{"formula": "LiBaB₉O₁₅", "sg": "R3c, no. 161", "xc": "hybrid DFT (HSE06)", "calculated minimum direct band gap [eV]": 7.45, "calculated band-gap energy (incl. SOC) [eV]": 7.45}
{"formula": "Co₂PdSe₆", "sg": "C2/m, no. 12", "xc": "r²SCAN+rVV10", "ε″ (interband, 3 eV)": 11, "ε″ (interband, 5 eV)": 4.9}
{"formula": "Be₂Te₇Cl₆", "sg": "Pnnm, no. 58", "xc": "r²SCAN+rVV10", "energy separation ΔE to the next valence band [eV]": 0.00}
{"formula": "C₁₈H₂₀CuN₂O₁₀S₂", "sg": "P1̄, no. 2", "xc": "r²SCAN+rVV10", "E_hull [meV per atom]": 219, "cohesive energy [eV/atom]": 4.83, "theoretical density [g/cc]": 1.81}
{"formula": "RaLa₂Mn₂O₇", "sg": "I4/mmm, no. 139", "xc": "r²SCAN+U", "DOS(EF) (with SOC) [per eV per atom]": 0.08}
{"formula": "ordered Hf₀.₅Zr₀.₅Sb₀.₅As₀.₅", "sg": "P3̄m1, no. 164", "xc": "DFT (r2SCAN)", "DOS(EF) (with SOC) [per eV per atom]": 0.25}
{"formula": "GaCl2", "sg": "Cm", "measured": "GaCl2 (Pnna): volume 27.92 Å³/atom (diffraction)", "xc": "optB88-vdW", "volume [Å³/atom]": 29.0}
{"formula": "LaMgAuSi2", "sg": "I-4m2", "xc": "DFT (r2SCAN)", "remark": "metallic, and in good metals electrons carry most of the heat", "Pugh's ratio B/G": 1.73, "speed of longitudinal sound waves [km s⁻¹]": 4.85, "vt [km s⁻¹]": 2.77, "average elastic wave velocity vm [km s⁻¹]": 3.08, "TD [K]": 338, "minimum lattice thermal conductivity κ_min [W/(m·K)]": 0.79}
{"formula": "YFe₂GeP", "sg": "I4mm, no. 107", "xc": "DFT (r2SCAN)", "volume [Å³/atom]": 15.6}
{"formula": "C15 LaMg₂", "sg": "Fd3̄m, no. 227", "xc": "SevenNet-0 (machine-learned potential)", "remark": "without LO-TO splitting", "top zone-centre optical mode [cm^-1]": 216}
{"formula": "InGaZnO4", "sg": "P2/m", "case": "N on O's site next to a vacancy of In, an ordered alloy", "xc": "hybrid DFT (HSE06)", "remark": "N_O–v_In(+4) may not be converged; N_O(+4) may not be converged; the host may rearrange around v_In(0)", "pairing energy (N_O⁺⁴ + V_In⁰ ⇌ (N_O–V_In)⁺⁴, energy released on pairing) [eV]": 5.46}
{"formula": "Te₂SO₇", "sg": "Pmn2₁, no. 31", "xc": "r²SCAN and r²SCAN+rVV10", "remark": "signs depend on the cell's orientation", "Pockels tensor component r33 (electronic part) [pm/V]": 2.15, "Pockels tensor component r23 (electronic part) [pm/V]": 1.21, "Pockels tensor component r13 (electronic part) [pm/V]": -0.37, "Pockels tensor component r42 (electronic part) [pm/V]": 1.16, "Pockels tensor component r51 (electronic part) [pm/V]": -0.38}
{"formula": "Mg₂Al₂S₂Se₃", "sg": "P3̄m1, no. 164", "xc": "r²SCAN+D3(BJ)", "volume [Å³/atom]": 21.7}
{"formula": "LiScZr₂N₄", "sg": "R3̄m, no. 166", "xc": "DFT (r2SCAN)", "compression modulus [GPa]": 153}
{"formula": "Mg₂Ni₃Sn₃", "sg": "P6₃/mcm, no. 193", "xc": "DFT (r2SCAN)", "DOS(EF) (with SOC) [per eV per atom]": 0.41}
{"formula": "Zr4MnCu3", "sg": "P4/mmm", "xc": "DFT (r2SCAN)", "volume [Å³/atom]": 17.8}